crystal & symmetry & case & theory & remark & relative DMFT spectral weight of the magnetic ions at the poorer gap edge (taken as 0 for no gap or a gap set by a wide band) [%] & electronic heat capacity coefficient by DMFT [mJ/(mol K²)] & experiment \\
\hline
ScTcGa & Imma, No. 74 & - & PBEsol+DMFT at 600 K with a fixed double counting & - & 0.00 & 5.85 & - \\
Zr2Ir & I4/mcm & - & r²SCAN+DMFT at 600 K with a fixed double counting & - & 0.00 & 7.47 & Sommerfeld coefficient 17.4 mJ/(mol K²) (by heat capacity, on a polycrystal) \\
V$_{4}$GaC$_{3}$ & P6$_{3}$/mmc, No. 194 & - & PBEsol+DMFT at 600 K with a fixed double counting & - & 0.00 & 7.464 & - \\
Ti$_{3}$MnFe$_{2}$N & F$\bar{4}$3m, No. 216 & double counting: fixed, bands: pbesol, kelvin: 600 & PBEsol+DMFT at 600 K with a fixed double counting & - & 0.00 & 66.5 & - \\
VNiB & Cmcm, No. 63 & double counting: fixed, bands: pbesol, kelvin: 600 & PBEsol+DMFT at 600 K with a fixed double counting & - & 0.00 & 6.3 & - \\
Zr$_{2}$NiAs$_{2}$ & P6$_{3}$/mmc, No. 194 & - & PBEsol+DMFT at 600 K with a fixed double counting & - & 0.00 & 1.855 & - \\
V$_{2}$Ru$_{3}$In & P4/mmm, No. 123 & - & PBEsol+DMFT at 600 K with a fixed double counting & - & 0.00 & 20.10 & - \\
Ti$_{5}$Mn$_{4}$ & I4/mmm, No. 139 & double counting: fixed, bands: pbesol, kelvin: 600 & PBEsol+DMFT at 600 K with a fixed double counting & - & 0.00 & 39.6 & - \\
ZrMn$_{2}$Be$_{3}$ & P6/mmm, No. 191 & double counting: fixed, bands: r2scan, kelvin: 600 & r²SCAN+DMFT at 600 K with a fixed double counting & - & 0.00 & 33.6 & - \\
NiCoS$_{4}$ & P2$_{1}$/c, No. 14 & double counting: fixed, bands: r2scan, kelvin: 600 & r²SCAN+DMFT at 600 K with a fixed double counting & - & 0.00 & 26.4 & - \\
CaNi2Ge2 & I4/mmm & - & r²SCAN+DMFT at 600 K with a fixed double counting & - & 0.00 & 7.85 & - \\
MgTi3N4 & Cmmm & - & r²SCAN+DMFT at 600 K with a fixed double counting & - & 0.00 & 6.4 & - \\
Co$_{5}$SiB$_{2}$ & I4/mcm, No. 140 & - & PBEsol+DMFT at 600 K with a fixed double counting & - & 0.00 & 39.44 & - \\
ZrTi3CrMn3Fe4 & Cm & - & PBEsol+DMFT at 600 K with a fixed double counting & - & 0.00 & 130 & - \\
HfVW & Cmcm, No. 63 & double counting: fixed, bands: pbesol, kelvin: 600 & PBEsol+DMFT at 600 K with a fixed double counting & - & 0.00 & 8.82 & - \\
ThCr2Si2-type BaCo2As2 & I4/mmm & - & PBEsol+DMFT at 600 K with a fixed double counting & - & 0.00 & 26.35 & Sommerfeld coefficient 44.4 mJ/(mol K²) (below 10 K, by relaxation calorimetry, on a single crystal) \\
Ni$_{3}$In$_{2}$S$_{2}$ shandite & - & - & PBEsol+DMFT at 600 K with a fixed double counting & - & 0.00 & 7.07 & - \\
Cd20NdNi2 & Fd-3m & - & r²SCAN+DMFT at 600 K with a fixed double counting & 4f levels left out & 0.00 & 19.8 & - \\